Calculated properties

Br3 Gd3 K1 N1 O2 (Fmmm, No. 69) by an estimate of Ce³⁺'s light (PBEsol ΔSCF and a learned potential's force constants, scaled to measurement) → estimated Ce³⁺ 5d–4f photoluminescence (PL) energy 2.11 eV